Simulation summary

According to DFT-HSE06, Cu2IrO5 in C2/c has a calculated direct gap Eg^dir of 0.68 eV. According to DFT-HSE06, Sb2S5 in P2_1 has a calculated direct gap Eg^dir of 2.63 eV. According to DFT-HSE06, Fr2CeCuCl6 in Fm-3m has a calculated direct gap Eg^dir of 3.93 eV. At the DFT-HSE06 level, RbKSnSe3 in P-1 shows a calculated direct gap Eg^dir of 2.64 eV, a calculated band gap with SOC of 2.58 eV and a calculated direct band gap with SOC of 2.58 eV. According to DFT-HSE06, CaMg2SnCl8 in P2/m has a calculated direct gap Eg^dir of 4.45 eV, a calculated band gap with SOC of 4.25 eV and a calculated direct band gap with SOC of 4.32 eV. At the DFT-HSE06 level, KLuMo2O8 in Pbcn shows a calculated direct gap Eg^dir of 4.98 eV and a calculated band gap with SOC of 4.97 eV. At the DFT-HSE06 level, CsAgHBr3 in C2/m shows a calculated direct gap Eg^dir of 3.70 eV and a calculated band gap with SOC of 3.58 eV. According to DFT-HSE06, Na6Hf2O7 in P-1 has a calculated direct gap Eg^dir of 4.53 eV, a calculated band gap with SOC of 4.50 eV and a calculated direct band gap with SOC of 4.52 eV. According to DFT-HSE06, Pb3ZrTi2O9 in Cm has a calculated direct gap Eg^dir of 4.00 eV, a calculated band gap with SOC of 3.29 eV and a calculated direct band gap with SOC of 3.71 eV. According to DFT-HSE06, BeZnSi2As4 in I-42m has a calculated direct gap Eg^dir of 1.32 eV, a mass per unit volume of 4.44 g/cm³ and an energy above the convex hull of competing phases of 31 meV/atom. According to DFT-HSE06, Li5Ni2Fe5O12 in C2 has a calculated direct gap Eg^dir of 3.12 eV. According to DFT-HSE06, NaSnSbTe3 in P3m1 has a calculated direct gap Eg^dir of 0.75 eV, a calculated band gap with SOC of 0.47 eV and a calculated direct band gap with SOC of 0.48 eV. At the DFT-HSE06 level, La2PdInO6 in P2_1/c shows a calculated direct gap Eg^dir of 1.80 eV. In experiments on Dy2O3 (Ia-3), the band gap is 4.9 eV (optical edge). At the PBEsol-1/2 level, cubic Dy2O3 (on the r2SCAN structure) (remark: 4f levels left out) shows a calculated direct gap Eg^dir of 6.69 eV. According to DFT-HSE06, LuInI6 in C2 has a calculated direct gap Eg^dir of 2.55 eV, a calculated band gap with SOC of 2.08 eV and a calculated direct band gap with SOC of 2.21 eV. At the DFT-HSE06 level, V3O2(BO3) in P2_12_12 shows a calculated direct gap Eg^dir of 1.42 eV, a mass per unit volume of 4.59 g/cm³ and an energy above the convex hull of competing phases of -38 meV/atom. At the DFT-HSE06 level, Zn2BeWN4 in Pmn21 shows a calculated direct gap Eg^dir of 4.01 eV, a calculated band gap with SOC of 3.89 eV and a calculated direct band gap with SOC of 3.96 eV. At the DFT-HSE06 level, LiTaO2 in P63/mmc shows a calculated direct gap Eg^dir of 2.71 eV. According to DFT-HSE06, ordered GeSe0.75S0.25 in P-1 has a calculated direct gap Eg^dir of 1.47 eV. According to DFT-HSE06, YbBiO4 in P2/c has a calculated direct gap Eg^dir of 1.98 eV. According to DFT-HSE06, EuCuTeF in P4/nmm has a calculated direct gap Eg^dir of 2.24 eV. According to r2SCAN+U, RbGaVF6 in P312 has a calculated direct gap Eg^dir of 2.22 eV. According to r2SCAN+U, TlV3O8 in P2_1/m has a calculated direct gap Eg^dir of 2.04 eV. At the DFT-HSE06 level, Y3SeBr7 in P3m1 shows a calculated direct gap Eg^dir of 4.02 eV and a calculated band gap with SOC of 3.94 eV. According to optB86b-vdW, thiospinel MnCr2S4 has a calculated direct gap Eg^dir of 0.22 eV.